Simulation summary

r2SCAN gives La2Cu3GaGe4 (P-4m2) a ΔHf of -0.56 eV/atom.
r2SCAN+rVV10 predicts that K2PdTeS (Imm2) has a ΔHf of -0.97 eV/atom.
r2SCAN gives Sr4Pd4Au4As4BiSb3 (I4mm) a ΔHf of -0.68 eV/atom.
r2SCAN gives Sr3Au5 (Cmcm) a ΔHf of -0.80 eV/atom.
r2SCAN gives YFe4As2 (P42/mnm) a ΔHf of -0.45 eV/atom.
PBEsol predicts that cubic Laves phase HoAl2 (remark: not the ground state) has a ΔHf of -0.43 eV/atom.
r2SCAN predicts that Ti7Ni (Im-3m) has a ΔHf of 0.05 eV/atom.
optB86b-vdW gives Mo2Al (Cmcm) (remark: doubtful: it includes the strain energy of another functional's geometry) a ΔHf of -0.10 eV/atom.
SevenNet-l3i5 (machine-learned potential) predicts that Hf4Zn2Sn5 (P2/m) has a ΔHf of -0.20 eV/atom.
r2SCAN+rVV10 predicts that La2RuIr3 (P-3m1) has a ΔHf of -0.60 eV/atom.
TM gives YSc2In3 (P4/mmm) (remark: doubtful: it includes the strain energy of another functional's geometry) a ΔHf of -0.51 eV/atom.
PBEsol predicts that ordered Ti0.25Zr0.75Co (Pmmm) has a ΔHf of -0.32 eV/atom.
r2SCAN+rVV10 gives Sr4Sn2Se9 (Pbam) a ΔHf of -1.47 eV/atom.
r2SCAN+rVV10 predicts that Li2Mo2O5(SeO3)2 (Pmn21) has a ΔHf of -1.75 eV/atom.
r2SCAN gives Cu8SiS6 (Pmn21) a ΔHf of -0.33 eV/atom.
r2SCAN+rVV10 gives RbTmSnBr6 (P312) a ΔHf of -1.66 eV/atom.
r2SCAN gives Ba3CaSb2O9 (P-3m1) a ΔHf of -2.58 eV/atom.
r2SCAN predicts that Ca2Ni12P7 (P-6) has a ΔHf of -0.72 eV/atom.
MACE-MPA-0 (machine-learned potential) gives Cu2NiSn (P4/mmm) a ΔHf of -0.05 eV/atom. Measurements on Cu2NiSn (alloy, Fm-3m) find a formation enthalpy of -56.39 kJ/mol, or -0.1461 eV/atom (298 K, tin solution drop calorimetry).
r2SCAN gives Ba3AgTe2O9 (P-3m1) a ΔHf of -1.95 eV/atom.
r2SCAN+rVV10 predicts that LiTlReBr6 (P-31c) has a ΔHf of -0.81 eV/atom.
r2SCAN+rVV10 predicts that NiBTe3 (R-3) has a ΔHf of -0.08 eV/atom.
r2SCAN+D4 gives rhodium silicide (P21/c) a ΔHf of -0.85 eV/atom. As measured, RhSi (P213) has a formation enthalpy of -122.17 kJ/mol.
r2SCAN gives Ca2Al3O6F (P-1) a ΔHf of -3.43 eV/atom.